rhombohedral CaBi2S4 in R-3m, rhombohedral by rVV10 => bulk elastic modulus 41 GPa
Fr4Cu3F10 in C2/m by r2SCAN => V/N 19.2 A^3/atom
orthorhombic K2Li(SCN)3 in Pna21, orthorhombic by HSE06 => theoretical lowest direct bandgap 5.71 eV, theoretical E_g^SOC 5.66 eV
orthorhombic Ti3Ni4Ge2Si2 in Immm, orthorhombic, biaxially strained by +2% in the (001) plane by r2SCAN => largest Si–ligand distance in the first coordination shell 2.324 Å, out-of-plane strain ε_⊥ for the (001) orientation -1.077 %
CrSi2-type NbGe2, temp. 600 K by r2SCAN (remark: metallic, and in good metals electrons carry most of the heat; by r2SCAN, their part is 13 W/(m K) at 300 K; the lattice part leaves out scattering by electrons, so may be too high) => lattice contribution to the thermal conductivity parallel to a 4.0 W m⁻¹ K⁻¹, b-axis lattice thermal conductivity 4.0 W m⁻¹ K⁻¹, lattice thermal conductivity along the c axis 6.5 W m⁻¹ K⁻¹
Cu2CdSnTe4(001) [I-42m] on MgO(100) [Fm-3m] by r2SCAN+rVV10 => work per unit area to separate the interface into two free surfaces 0.40 J m-2, smallest cross-interface atomic separation 2.03 Å, interfacial dipole shift 0.63 eV
monoclinic CaTiSi2O7 in C2, monoclinic by r2SCAN => nearest-neighbour bond length d(Si–O) 1.60 Å, nearest-neighbour bond length d(Ti–O) 1.93 Å, nearest-neighbour bond length d(Ca–O) 2.24 Å
rhombohedral K3B6O10Br in R3m, rhombohedral by r2SCAN => V/N 13.1 A^3/atom; vs experiment: volume = 13.12 Å³/atom (296 K, diffraction)
rhombohedral BaSnN2 in R-3m, rhombohedral by r2SCAN+rVV10 => shear modulus 58 GPa, Young's modulus of elasticity 151 GPa
orthorhombic TiRhZn2 in Pmmn, orthorhombic by r2SCAN => bulk elastic modulus 154 GPa
ZrMnPd6 in P4/mmm by r2SCAN => formation energy from the elements -0.62 eV/atom
AgCuAl in I4mm by LDA => density of states within about 0.2 eV of the Fermi energy 0.219 states/eV per atom, Fermi-surface average of v_F 11.14 10⁵ m/s